Computed values

Q: What does r2SCAN+U give for Ir3 O20 Ru2 Si2 Ti3 (space group Cmm2)?
A: The density is 7.22 g cm⁻³ and the DOS(E_F) is 0.162 per eV per atom.

Task: estimate the HSE06+D3 result for Kr (space group P63/mmc) (at 3 GPa).
Answer: lattice parameter a 3.685 Å, lattice parameter c 6.017 Å, density 3.933 g cm⁻³, average nearest-neighbor distance 3.685 Å, shortest bond length from Kr to its first coordination sphere 3.685 Å and maximum first-shell bond length around krypton 3.685 Å
Experiment gives Kr (P63/mmc) a = 4 Å (film, 26 K). Experiment gives Kr (solid, Fm-3m) at ambient pressure a density of 3.07 g/cm³ (solidified gas).